DFT results

DFT (PBEsol) gives Al<sub>5</sub>CoPt (Cm) an electronic DOS in a window of about ±0.2 eV centered on the Fermi energy of 0.407 states/eV per atom, a G<sub>H</sub> of 54.87 GPa, an E<sub>Hill</sub> of 143.7 GPa, a Poisson's ratio (Hill) of 0.310, a longitudinal sound velocity v<sub>l</sub> (polycrystalline) of 5.538 km s⁻¹ and a transverse sound velocity v<sub>t</sub> of the polycrystalline aggregate of 2.909 km s⁻¹.

r2SCAN+U+rVV10 predicts that TlHgMn2Cl8 (P-1) has a distance to the convex hull of 120 meV per atom, a ρ<sub>calc</sub> of 4.37 g/cm³ and a ΔE<sub>f</sub> with SOC of -1.117 eV/atom.

DFT (PBEsol) gives AsCaO<sub>8</sub>PZr (Cm) (remark: doubtful) a hole effective mass (harmonic mean over directions) of 2.895 m_e.

DFT (r2SCAN) gives an Al-for-Pt substitution in PtRhSr<sub>6</sub> (P-31c) (1 out of 4) an a-axis length of 7.410 Å, a c-axis length of 14.40 Å, a mean distance between the dopant and its 6 nearest neighbours of 3.278 Å and an atomic volume change ΔΩ/Ω<sub>0</sub> of 2.698 %.

r2SCAN+U+rVV10 gives Cl<sub>6</sub>MnZn<sub>2</sub> (C2/c) an average net Bader charge per Zn atom of 1.18 e, an average net Bader charge per Mn atom of 1.47 e and an average net Bader charge per Cl atom of -0.64 e.

r2SCAN with HSE06's shift predicts that glassy Ag<sub>12</sub>Ge<sub>16</sub>Te<sub>72</sub> (remark: a learned potential made the glass) has an optical constant n at 1550 nm of 4.720.

DFT (r2SCAN) gives Sr2RhPd4Sb3 (P-4m2) an unscreened free-carrier plasma energy ħω_p of 3.75 eV, a minimum Drude plasma frequency over polarization directions of 2.19 eV, a lowest plasmon energy of 13.03 eV, a −ε′/ε″ (633 nm) of 0.64, an absorptance averaged over the solar spectrum in the opaque limit of 42 % and a daylight transmission at 10 nm thickness of 45 %.

DFT (r2SCAN) gives Ca<sub>5</sub>P<sub>8</sub> (C2/m) (T/K = 600) a wavenumber below which vibrational modes carry 50% of the heat current of 72 1/cm and a wavenumber below which vibrational modes carry 90% of the heat current of 182 1/cm.

DFT (r2SCAN) gives AgZn (Cm) a density of states at the Fermi level of 0.22 per eV per atom.

r2SCAN+U predicts that MoO<sub>5</sub>Y<sub>2</sub> (Pnma) (T/K = 600) has a frequency at 50% cumulative lattice thermal conductivity for 100 nm grains of 92 1/cm and a frequency at 90% cumulative lattice thermal conductivity for 100 nm grains of 234 1/cm.

SCAN predicts that GaLu<sub>3</sub>O<sub>6</sub> (Cmc2<sub>1</sub>) (12 GPa) has a calculated direct band gap of 3.973 eV.

DFT (r2SCAN) gives GeO<sub>2</sub>Ti<sub>2</sub> (Cmcm) (remark: the magnetic order is undecided) a magnetization M of 0.01 Bohr magnetons per atom.

HSE06 with spin–orbit coupling gives hole-type charge carriers in AsCuNa<sub>2</sub> (Cmcm) a maximum S²σ/τ at 300 K for abs(S) ≥ 100 μV/K of 4.0 ×10¹⁰ W/(m K² s).

hybrid DFT (HSE06) gives the Ta interstitial in zinc blende cadmium(II) sulfide (F-43m) (remark: further charges may be stable) a no-phonon line energy for hole trapping by the defect in charge state +3 of 1.07 eV, a lattice reorganization energy λ (h⁺ capture, initial q = +3) of 0.70 eV, an average phonon energy for hole capture in charge state +3 of 32 meV, a Huang–Rhys factor S (lower bound, hole capture, q = +3) of 22.1 and a classical hole capture barrier (q = +3) of 0.05 eV.

DFT (r2SCAN) gives AuMg<sub>2</sub>Pt (P4/mmm) a plasma energy ħω_p of 7.31 eV, a v<sub>F</sub>,rms of 11.5 ×10⁵ m/s, a product of resistivity and mean free path of 11.0 ×10⁻¹⁶ Ω m², an ω<sub>p</sub>,min of 5.25 eV, a ħω_p (max) of 8.15 eV and an electrical resistivity times electron mean free path (ρ·λ) for transport along the best axis of 9.22 ×10⁻¹⁶ Ω m².

r2SCAN+rVV10 predicts that a hexagonal WN(0001)/hexagonal InGaO<sub>3</sub>(0001) stack (remark: this method failed a lab check: work of separation) has an ideal work of separation of 3.29 J m⁻².

DFT (r2SCAN) predicts that B<sub>4</sub>RuZr (Pbam) has a B–B nearest-neighbor distance of 1.69 Å, a minimum Ru–B interatomic distance of 2.21 Å and a minimum Zr–B interatomic distance of 2.55 Å.

G₀W₀@r2SCAN (with r2SCAN's spin-orbit coupling added) gives SrSi2O5 (Cmce) a calculated E<sub>g</sub>^dir (G0W0+SOC) of 7.66 eV and a smallest vertical gap minus band gap by single-shot GW including spin-orbit effects of 0.00 eV.

DFT (r2SCAN) gives InSc<sub>6</sub>Zn (P4/mmm) a spectral extent of optical hyperbolicity of 0.00 eV and an average interband ε₂ between 800 and 2500 nm of 36.

r2SCAN with HSE06 band edges predicts that a Li-for-Sr substitution in O<sub>6</sub>RhSr<sub>2</sub>Ta (I4/m) (under the most favorable growth conditions for the defect) (remark: further charges may be stable) has a defect formation energy at the valence band maximum (q = -1) of 2.19 eV.

r2SCAN with HSE06 band edges gives interstitial O in CaAs2O6 (P-31m) (in the growth that favours it most) (remark: further charges may be stable) a defect formation energy at mid-gap of 3.33 eV.

When O3TiY (Pnma) is measured, the ordered moment is 0.753 μB (for Ti, the component along the 7.6 Å axis, at 2 K, by neutron diffraction, on a powder). r2SCAN+D3 predicts that perovskite O<sub>3</sub>TiY (Pnma) has a spin moment per Ti atom of 0.65 μB.

DFT (PBEsol) predicts that Ca2LiGa3Al4 (P-4m2) (on the lattice of Ca2CuGa3Al4) has an elastic constant C<sub>33</sub> of 139.8 GPa, an elastic constant C<sub>44</sub> of 46.99 GPa, a Poisson's ratio (Hill) of 0.233, a longitudinal sound velocity v<sub>l</sub> (polycrystalline) of 5.902 km s⁻¹, a transverse sound velocity v<sub>t</sub> of the polycrystalline aggregate of 3.482 km s⁻¹ and a Debye characteristic temperature from elastic data of 431.2 K.

a dielectric-dependent hybrid with spin–orbit coupling predicts that the PbZrO<sub>3</sub>/SrTi<sub>0.25</sub>Sn<sub>0.75</sub>O<sub>3</sub> heterojunction, pseudomorphic on SrHfO<sub>3</sub>(001) (remark: this method failed a lab check: barrier for electrons) has a conduction band offset E<sub>c</sub>(second layer) − E<sub>c</sub>(first layer) of 0.171 eV.

DFT (r2SCAN) predicts that the (010) surface of ZnSeO3 (Pbca) (ending in O over ZnO, from the bulk band edges) has a surface ionization energy of 7.14 eV.

DFT (r2SCAN) gives Sr6Cu2N (P21/c) a plasma energy ħω_p of 2.10 eV, a v<sub>F</sub>,rms of 3.20 ×10⁵ m/s, a product of resistivity and mean free path of 37.8 ×10⁻¹⁶ Ω m², an ω<sub>p</sub>,min of 1.96 eV, a ħω_p (max) of 2.19 eV and an electrical resistivity times electron mean free path (ρ·λ) for transport along the best axis of 35.4 ×10⁻¹⁶ Ω m².

r2SCAN+U+rVV10 shifted to the HSE06 gap predicts that V(SO4)2 (C2/m) has a n<sub>b</sub>(589 nm) of 1.68, a refractive index for 589 nm light polarised at an angle of 21° to the a-axis of 2.05 and a RI at 589 nm (12° from the c axis) of 2.16.

DFT (r2SCAN) gives As<sub>2</sub>GaLiO<sub>7</sub> (C2) a centroid of the Li-projected phonon DOS of 303 1/cm, a centroid of the Ga-projected phonon DOS of 229 1/cm, a centroid of the As-projected phonon DOS of 333 1/cm and a centroid of the O-projected phonon DOS of 479 1/cm.

r2SCAN+rVV10 with HSE06 band edges gives Pnma PdSi(011) on F-43m GaP(100) (remark: this method failed a lab check: a barrier's change between two metals on one substrate) a barrier height Φ<sub>Bn</sub> of 1.20 eV and a barrier height Φ<sub>Bp</sub> of 1.01 eV.

DFT (PBEsol) gives BiCl<sub>6</sub>CsPb (P312) a conduction-band effective mass of 0.79 m_e.

Measurements on bulk Cu3Sn (Cmcm) find a band gap of 0 eV (metallic, no gap). DFT (r2SCAN) predicts that Cu<sub>3</sub>Sn(11-20) surface (P6<sub>3</sub>/mmc) (5.5 Å slab) has a calculated bandgap of 0.00 eV.

r2SCAN+U+rVV10 gives CdCl<sub>8</sub>Mn<sub>2</sub>Sn (P2/m) a distance to the convex hull of 45 meV per atom, a ρ<sub>calc</sub> of 3.52 g/cm³ and a ΔE<sub>f</sub> with SOC of -1.393 eV/atom.